formula, space group, system, theory, remark, calculated band gap [eV], expt.
intermetallic Pd2NiSn, Fm-3m, with the lattice vectors of Pd2AgSn, AM05, -, 0.00, -
ZnLa4GeO, Cmcm, -, r²SCAN, -, 0.00, -
Co4ZnAl3, P4/mmm, on the lattice of Co4ZnGa3, BEEF-vdW, -, 0.00, -
ordered CsMg0.5Cd0.5Sb, P-4m2, -, HSE06, -, 0.71, -
intermetallic SrZn5, F-43m, -, PBEsol, -, 0.00, -
Nb2TiSnS8 (niobium titanium tin sulfide), P-1, -, HSE12s+SOC, -, 0.00, -
TaNiNdCaO6, Pc, -, PBE0, 4f levels left out, 5.92, -
intermetallic WNi4, I4/m, "under uniaxial strain of +2.4% in the [110] direction, other dimensions fixed", HSE06, -, 0.00, -
ErFeO3 (erbium iron oxide), Pnma, -, B3LYP, 4f levels left out, 3.55, ErFeO3 (Pnma): band gap 2.1 eV (nanostructure)
intermetallic Pd3Cu7, C2/m, -, r²SCAN, -, 0.00, -
K3LiPu2S6, C2/m, -, HSE06, -, 1.65, -
intermetallic Sn2HgBi2, P4/mbm, "(100) face, 4.3-Å-thick slab", HSEsol+SOC, -, 0.00, -
LaAcNi2Sb2, P-3m1, -, r²SCAN, -, 0.00, -
C11H18N4O5SZn, P-1, -, HSE06, -, 5.42, -
scheelite-type BaWO4, I41/a, on the r2SCAN structure, PBE0, -, 7.11, -
Cd2SeO3F2, Pnma, -, HSE06, -, 5.03, -
C12H20N2O, P2_1, -, HSE06, -, 4.23, -
Sn2Se3, R-3c, "(0001) surface, 6.5 Å film", HSEsol, -, 1.07, -
CaY2HfAs4, P2/m, -, HSE06, -, 0.00, -
Sr3MgN (strontium magnesium nitride), Pm-3m, -, WC, -, 0.00, -
TiGaSi, Cmcm, at 3 GPa, HISS, -, 0.00, -
RbPd2Se3, P-3m1, -, r2SCAN+rVV10, -, 0.89, -
Ba2ZnAs2 (barium zinc arsenide), Ibam, -, PBEsol, -, 0.57, -
ordered In0.25Al0.75P0.5Sb0.25As0.25, Amm2, -, HSE06, -, 0.61, -